First-principles data

| crystal | space group | case | method | result | measured |
|---|---|---|---|---|---|
| VSSe | - | sheet, two layers, turned 180°, Se over Se | PBE+D3(BJ) | density of states within about 0.2 eV of the Fermi energy 0.615 states/eV per atom; spin polarization P close to the Fermi level -0.18 %; max. atomic spin moment m_s 0.525 μ_B | - |
| Cu₂CoRhO₄ | C2/m | - | r2SCAN | wavenumber of the strongest IR band 582 1/cm; integrated intensity of the strongest infrared band 1183 km/mol per formula unit; volume-normalised total infrared band strength 33.84 km/mol per Å³; ratio of strongest-line to total infrared intensity (I_max/I_tot) 41 %; highest Γ-point phonon frequency without LO–TO splitting 704 1/cm | - |
| BaMg₂Sb₂ | I4/mmm | - | r2SCAN | magnetic moment 0.0 μB/atom | - |
| ZrSiC2 | P3m1 | - | MACE-MPA-0 (machine-learned potential) | min. optical phonon freq. at Γ (imag. as negative) 126.7 1/cm | - |
| RhCuBe₂ | Fm-3m | - | PBEsol | magnetic moment 0.0 μB/atom | - |
| Mg₂Zn | C2/m | - | LDA | calculated band gap E_g 0.0 eV | - |
| antifluorite lithium telluride | - | - | r²SCAN+rVV10 | atomic volume 23 Å^3/atom | volume = 22.93 Å³/atom (diffraction) |
| LaBiTe | P4/nmm | - | r²SCAN+rVV10 | volumetric mass density 8.09 g/cc; E_hull (compound itself excluded from the hull) -93 meV per atom; atomisation energy per atom 4.53 eV/atom; N(E_F) 0.14 per eV per atom | - |